Calculated properties

Formula, Space group, Case, Method, Remark, Result, measured
Cs2TlBr5, Pnma, "(101) surface, ending in 2 Br over Cs, TlBr (out of CsTlBr), Cs (out of CsTlBr), Br and 2 Br", r2SCAN+rVV10, -, calculated surface band gap 0.58 eV, -
P63/mmc Ta4AlC3(0001) on Cmce LaOS(110), -, -, r2SCAN+rVV10, this method failed a lab check: work of separation, work of separation W_sep 1.73 J m-2, -
T1-Mo5Si3, -, at a pressure of 4 GPa, DFT-PBEsol, -, V/N 13.8 A^3/atom, Mo5Si3 (I4/mcm) at ambient pressure: volume = 14.17 Å³/atom (diffraction)
CsTlBr3, Fm-3m, -, DFT-HSE06, -, calculated minimum direct band gap 1.42 eV, -
CaAlAs, Pnma, -, DFT-r2SCAN, -, "absorption cross section per particle volume (C_abs/V) for a small sphere immersed in water, 400 to 700 nm 8.6 μm²/μm³; absorption cross section per particle volume (C_abs/V) for a small sphere immersed in water, 700 to 1350 nm 4.8 μm²/μm³", -
CaAu5Ga2, Immm, -, DFT-r2SCAN, -, ΔEf -0.39 eV per atom, -
Fe3Co3Ge2, Pmmm, -, DFT-r2SCAN, -, reflectivity at 450 nm 52 %; reflectivity at 550 nm 56 %; reflectivity at 633 nm 58 %; reflectivity at 650 nm 58 %, -
CsUSe2, R-3m, -, r2SCAN+rVV10, -, U spin moment magnitude (with SOC) 2.52 μ_B; net spin magnetic moment including spin–orbit interaction 2.89 μB per formula unit, -
Bi2CuTiO6, P21/c, -, DFT-r2SCAN, has imaginary modes, phonon ω_min (imaginary modes negative) -40 cm⁻¹; upper limit of the phonon spectrum 662 cm⁻¹, -
RbSeO2F, P21/m, -, DFT-r2SCAN, -, V/N 20.1 A^3/atom, -
MgZn2O3, Immm, -, DFT-r2SCAN, -, "mh* along b 0.55 m_e; effective hole mass along the crystallographic c axis 3.7 m_e; a-axis hole mass mh,a 4.1 m_e", -
GaSnIrS2, Cm, -, DFT-r2SCAN, -, elastic stiffness constant C11 206 GPa; elastic stiffness constant C12 59.7 GPa; elastic stiffness constant C13 72.5 GPa; elastic stiffness constant C22 170 GPa; elastic stiffness constant C23 69.2 GPa; elastic stiffness constant C33 153 GPa, -
LiPd4Zn8, I4/mmm, -, DFT-r2SCAN, -, density 7.82 g/cm³; E_compound − E_competing phases 70 meV/atom; crystal binding energy relative to isolated atoms 2.67 eV per atom; density of states at the Fermi level 0.32 per eV per atom, -
Rb2LiNp3O12, R-3m, -, DFT-r2SCAN, -, me* (∥ ab) 27 m_e, -
BeAg2PbO4, I-4, -, MACE-MPA-0 (machine-learned potential), -, ΔEf -1.06 eV per atom, -
glassy (Ta2O5)0.321(SiO2)0.473(Al2O3)0.206, -, -, DFT-r2SCAN, a learned potential made the glass, formation energy E_f -2.969 eV per atom, -
Y2ScHfN4, P2/m, -, DFT-r2SCAN, -, "absorption cross section per particle volume (C_abs/V) for a small sphere immersed in water, 400 to 700 nm 4.2 μm²/μm³; absorption cross section per particle volume (C_abs/V) for a small sphere immersed in water, 700 to 1350 nm 36 μm²/μm³", -
Tl2NiGeO6, C2/m, -, DFT-HSE06, -, calculated minimum direct band gap 1.48 eV; calculated energy gap including spin-orbit interaction 1.48 eV, -
BiHgSbS4, C2/m, -, r2SCAN+rVV10, -, ΔEf -0.35 eV per atom, -
NiCr2GeO6, R3, temperature: 300 K, r2SCAN+U, -, lattice thermal conductivity (kL) 25 W m⁻¹ K⁻¹; lattice thermal conductivity κ_pure of isotopically pure material 25 W m⁻¹ K⁻¹; lattice thermal conductivity κL for 100 nm grains 12 W m⁻¹ K⁻¹; thermal diffusivity due to phonons 8.1 mm²/s; volumetric heat capacity at constant volume 3.06 MJ/(m³ K); heat-capacity-weighted anharmonic phonon linewidth as a percentage of frequency 0.86, -
Ti2MoSb, P4/mmm, "Zr-on-Ti substitution, 1 in every 16 substituted", DFT-HSE06, -, energy of substitution 0.24 eV, -
V6Mo, C2/m, -, DFT-r2SCAN, -, elastic stiffness constant C11 177 GPa; elastic stiffness constant C12 147 GPa; elastic stiffness constant C13 102 GPa; elastic stiffness constant C22 221 GPa; elastic stiffness constant C23 142 GPa; elastic stiffness constant C33 259 GPa, -
Na3TiCl6, P21/c, -, r2SCAN+U, -, pressure coefficient of the band gap dE_g/dP -21.2 meV/GPa; calculated ∂Eg/∂(ln V) 0.53 eV; calculated volume deformation potential of the minimum direct band gap 0.41 eV; logarithmic volume derivative of the magnetic moment 0.05; K 24.9 GPa, -
wolframite NiWO4, -, "+3% biaxial strain parallel to (100), zero out-of-plane strain", DFT-PBEsol, not the ground state, largest atomic spin magnetic moment 1.559 μ_B; strain-induced change in total energy 23.41 meV/atom; mean in-plane stress (negative in compression) 11.22 GPa, "NiWO4 (P2/c): ordered moment = 2.25 μB (for Ni, by neutron diffraction, on a single crystal)"
C9H5Cl2NO, P2/c, -, r2SCAN+rVV10, -, mh* along b 3.2 m_e; hole effective mass at 6° from the normal to the bc plane 7.1 m_e, -
Al2Sn2O7, C2/c, on the lattice of Al2Ge2O7, DFT-HSE06, -, calculated bandgap 3.90 eV, -
Ca2RuPt3Ge4, P-4m2, -, DFT-r2SCAN, -, ρλ figure of merit along the worst transport axis 37.3 ×10⁻¹⁶ Ω m², -
Ca2N2F, C2/c, electrons, r2SCAN + SOC, "The undoped crystal's own electrons and holes change the coefficient by 10 μV/K or more up to 10²¹ per cm³ at 300 K, up to 10²¹ at 600 K and up to 10²¹ at 900 K, and the second set's often at heavier doping and lower temperature too. Those values, of which some even have their sign reversed, hang on the overlap, and on giving electrons and holes the same relaxation time. r2SCAN can close a real gap. HSE06 gives these bands no gap", absolute Seebeck coefficient S(T = 900 K) at doping level N = 1e+18 cm⁻³ -3 uV/K; absolute Seebeck coefficient S(T = 900 K) at doping level N = 1e+19 cm⁻³ -3 uV/K; absolute Seebeck coefficient S(T = 900 K) at doping level N = 1e+20 cm⁻³ -2 uV/K; absolute Seebeck coefficient S(T = 900 K) at doping level N = 1e+21 cm⁻³ 5 uV/K, -
orthorhombic BaSi2, Pnma, "Ge-on-Si substitution, growth environment most conducive to this defect, lattice site 4c (0.41, 0.25, 0.59)", r2SCAN with HSE06 band edges, -, formation energy for EF in the middle of the band gap 0.06 eV, -
Ge7SSe5Te, R3m, -, SCAN+rVV10, doubtful: it includes the strain energy of another functional's geometry, ΔEf -0.17 eV per atom, -
La3AgSn3, C2/m, -, DFT-r2SCAN, -, elastic stiffness constant C11 107 GPa; elastic stiffness constant C12 42.8 GPa; elastic stiffness constant C13 24.3 GPa; elastic stiffness constant C22 99.6 GPa; elastic stiffness constant C23 47.5 GPa; elastic stiffness constant C33 110 GPa, -
C9H10N4O, P-1, -, r2SCAN+rVV10, -, elastic stiffness constant C11 30.7 GPa; elastic stiffness constant C12 12.7 GPa; elastic stiffness constant C13 22.5 GPa; elastic stiffness constant C22 11.3 GPa; elastic stiffness constant C23 11.7 GPa; elastic stiffness constant C33 43.7 GPa, -